DFT results

Q: What does HSE06 give for ordered In$_{0.75}$Ga$_{0.25}$As$_{0.75}$P$_{0.25}$ (space group P4/mmm)?
A: The density of states within about 0.2 eV of the Fermi level is 0.420 states/eV per atom.

Q: What does r2SCAN give for Ru$_6$In$_5$Sn (space group Cmmm) (ε$_{biax}$ = +1% in the (001) plane)?
A: The lattice constant a is 4.578 Å, the lattice constant b is 13.74 Å, the lattice constant c is 6.346 Å, the density is 10.80 g/cm³, the mean distance to the nearest neighbour is 2.764 Å and the shortest distance from Sn to its first shell of neighbours is 2.750 Å.

Task: estimate the r2SCAN+rVV10 result for C$_4$H$_2$P$_2$OCl$_4$ (space group P$\bar{4}$2$_1$m).
Answer: energy of formation -0.4 eV/atom

Task: estimate the r2SCAN result for Hf$_3$VRh$_2$ (space group P4/mmm).
Answer: log moment slope with log volume 1.80 and hydrostatic bulk modulus 159 GPa

In experiments on DyI3 (hexagonal, R-3), the formation enthalpy is -607 kJ/mol, or -1.57 eV/atom.
Q: What does r2SCAN+rVV10 give for DyI3 (space group C2/m) (remark: 4f levels left out)?
A: The energy above hull is 0.0 meV/atom, the density is 5.33 g/cm³ and the formation energy with spin-orbit coupling is -1.591 eV/atom.

Task: estimate the HSE06 result for C$_{15}$H$_{16}$N$_2$OS (space group P2$_1$).
Answer: computed least direct gap 4.25 eV and computed band gap with spin-orbit coupling 4.25 eV

When MgV2O6 (C2/m) at ambient pressure is measured, the highest zone-centre phonon is 925 cm⁻¹ (powder, Raman).
Task: estimate the r2SCAN result for MgV$_2$O$_6$ (space group C2/m) (at p = 8 GPa) (remark: without LO-TO splitting).
Answer: top optical phonon 960 cm-1

Task: estimate the r2SCAN+rVV10 with HSE06 band edges result for Se vacancy in Bi2Se3 (space group C2/m) (site 4i at 0.43 0 0.14, in the growth that favours it most) (remark: further charges may be stable).
Answer: formation energy with Fermi level at valence band top (charge +2) -0.32 eV and formation energy with Fermi level at valence band top (charge 0) 1.18 eV

Q: What does r2SCAN+rVV10 with HSE06 band edges give for a Li dopant on a Hg site ($\mathrm{Li_{Hg}}$) in HgCd$_2$S$_3$ (space group Cc) (at the chemical potential limit most favorable to the defect)?
A: The formation energy with Fermi level at valence band top (charge +1) is 1.06 eV, the formation energy with Fermi level at valence band top (charge 0) is 1.10 eV and the formation energy with Fermi level at valence band top (charge -1) is 1.16 eV.

Task: estimate the r2SCAN result for a self-trapped hole in BaAl$_2$O(BO$_3$)$_2$ (space group R32).
Answer: trapping energy 1.17 eV, level above valence band 2.62 eV, distortion energy 1.45 eV and hopping barrier 0.47 eV

Q: What does r2SCAN give for Ni$_{12}$SnB$_5$ (space group Immm)?
A: The states at the Fermi level per eV per atom of its element (Ni 3d) is 0.58, the states at the Fermi level per eV per atom of its element (Sn 5s) is 0.033, the states at the Fermi level per eV per atom of its element (Sn 5p) is 0.47 and the states at the Fermi level per eV per atom of its element (B 2p) is 0.24.

Task: estimate the r2SCAN result for BaIn$_6$Sn (space group P4/mmm).
Answer: bulk modulus 40 GPa

Q: What does HSE06 give for δ′-SrSiO3 (space group P21/c)?
A: The computed band gap is 6.6 eV.

Task: estimate the r2SCAN result for Ba2ZnTeO6 (space group Fm-3m).
Answer: strongest Raman line 697 cm-1, strongest Raman line percent of area 88, strongest Raman line efficiency 1200 ×10⁻⁹ per cm per sr, total Raman efficiency 1400 ×10⁻⁹ per cm per sr and mean electronic permittivity 4.28

Task: estimate the r2SCAN result for Au$_2$GeSb (space group Pmmn).
Answer: states at the Fermi level per eV per atom of its element (Au 5d) 0.12, states at the Fermi level per eV per atom of its element (Ge 4s) 0.076, states at the Fermi level per eV per atom of its element (Ge 4p) 0.50, states at the Fermi level per eV per atom of its element (Sb 5s) 0.042 and states at the Fermi level per eV per atom of its element (Sb 5p) 0.59

Task: estimate the r2SCAN result for Ca$_3$Ge$_2$P$_4$ (010) (space group P2$_1$/c) (terminated by Ca$_2$P over P).
Answer: outer atoms move out from slab middle (P) 0.07 Å

Q: What does r2SCAN give for Fe$_{14}$CoGa (010) (space group Cmmm)?
A: The surface energy is 2.5 J/m2.

Q: What does r2SCAN with HSE06 band edges give for Si on the Li site ($\mathrm{Si_{Li}}$) in LiSi$_2$N$_3$ (space group Cmc2$_1$)?
A: The zero phonon line (electron capture at charge +2) is 3.68 eV, the relaxation energy (electron capture at charge +2) is 1.21 eV, the mean phonon energy (electron capture at charge +2) is 67 meV, the lower bound on the Huang Rhys factor (electron capture at charge +2) is 18.0, the classical barrier to nonradiative capture (electron capture at charge +2) is 1.26 eV and the emission peak if radiative (electron capture at charge +2) is 2.47 eV.

Task: estimate the HSEsol result for SrHgS$_2$ (space group R$\bar{3}$m).
Answer: computed band gap 3.2 eV

Q: What does r2SCAN give for ordered In$_{0.4}$Ga$_{0.6}$P (space group R3m)?
A: The lattice constant a is 3.980 Å, the lattice constant c is 49.01 Å, the density is 4.398 g/cm³ and the mean distance to the nearest neighbour is 2.406 Å.

Q: What does r2SCAN give for ScMgAgAu (space group F-43m)?
A: The plasma frequency is 5.82 eV, the rms Fermi velocity is 6.78 ×10⁵ m/s and the resistivity times mean free path is 10.2 ×10⁻¹⁶ Ω m².

Task: estimate the r2SCAN result for Rh2FeIn (space group Fm-3m).
Answer: energy of formation -0.4 eV/atom

Task: estimate the PBEsol result for ordered Ga$_{0.8}$Al$_{0.2}$P$_{0.8}$As$_{0.2}$ (space group Imm2).
Answer: bulk modulus 82 GPa

Task: estimate the a thermal average over PBEsol's bands (fitted to HSE06's, with spin-orbit coupling) result for PbCl2-type BaBrCl (space group Pnma).
Answer: holes' conductivity mass on HSE06's bands 1.719 mₑ

Task: estimate the r2SCAN result for TaNbGe4 (space group C2/m).
Answer: electrons per atom (filled shells, Ta 5d) 4.2, band centre from the Fermi level (filled shells, Ta 5d) -2.21 eV, electrons per atom (filled shells, Nb 4d) 4.4, band centre from the Fermi level (filled shells, Nb 4d) -2.12 eV, electrons per atom (filled shells, Ge 4s) 1.3 and band centre from the Fermi level (filled shells, Ge 4s) -8.25 eV

Q: What does r2SCAN give for Ni$_2$FeSe$_4$ (20$\bar{1}$) (space group C2/m) (terminated by Se over Ni)?
A: The moment within spheres of topmost atoms (Ni) is 0.80 μB and the moment within spheres of topmost atoms (Fe) is 3.40 μB.

Task: estimate the LDA result for ordered ZnS$_{0.25}$Se$_{0.75}$ (space group I$\bar{4}$2m) (under uniaxial strain of +2% in the [001] direction).
Answer: computed band gap 1.5 eV

Task: estimate the r2SCAN result for Sc$_6$HfIn (space group P4/mmm).
Answer: permittivity at 633 nm (ε1) -3.8 and permittivity at 633 nm (ε2) 16

Q: What does r2SCAN with HSE06 band edges give for a Mo dopant on a vanadium site ($\mathrm{Mo_{V}}$) in brannerite-type CdV$_2$O$_6$ (remark: further charges may be stable)?
A: The zero phonon line (hole capture at charge 0) is 2.91 eV, the relaxation energy (hole capture at charge 0) is 0.42 eV, the mean phonon energy (hole capture at charge 0) is 76 meV and the emission peak if radiative (hole capture at charge 0) is 2.50 eV.

Task: estimate the r2SCAN result for Mg3Zn7Ga2 (space group R-3m).
Answer: bulk modulus 70 GPa

Task: estimate the r2SCAN result for ZrAgGa$_2$ (space group P4/mmm).
Answer: energy of formation -0.4 eV/atom

Q: What does r2SCAN give for K$_2$BaP$_2$O$_7$ (space group R32)?
A: The energy of formation is -2.6 eV/atom.